DFT results

Compound & Space group & System & Functional & Result & observed \\
\hline
2H-CuAlO2 & P63/mmc & -3.6% biaxial strain in the (11-20) plane & r²SCAN & minimum optical phonon frequency ω$_{min}$ at the Γ point (imaginary modes negative) 47.97 cm⁻¹; direction-averaged optical dielectric constant 5.310; directionally averaged long-wavelength refractive index 2.304 & unstrained CuAlO2 (R-3m): electronic permittivity 3.6 (single crystal, along c, refractive index from interference fringes) \\
TiRu$_{2}$ & Fd-3m, no. 227 & - & HISS+SOC & minimum optical phonon frequency ω$_{min}$ at the Γ point (imaginary modes negative) -116.0 cm⁻¹ & - \\
K2YPuO4 & P2/m & - & r²SCAN & computed energy band gap 0.96 eV & - \\
CaHAsO4·2H2O & Cc & - & r2SCAN+rVV10 & highest phonon frequency ω$_{max}$ 3605 cm⁻¹; highest LO phonon frequency at Γ 3605 cm⁻¹; average phonon wavenumber 880 cm⁻¹; Debye temperature Θ$_{D}$ based on the mean phonon frequency ⟨ω⟩ 1688 K; max. phononic bandgap width 1286 cm⁻¹; vibrational zero-point energy 163.6 meV per atom & - \\